Simulation summary

zinc-blende GaAs (F-43m) by DFT-PBE -> volume 24 A^3/atom [observed: volume 22.59 Å³/atom (diffraction)]
tetragonal Mn3Sb2 (P42/nmc) by DFT-r2SCAN -> volume 26 A^3/atom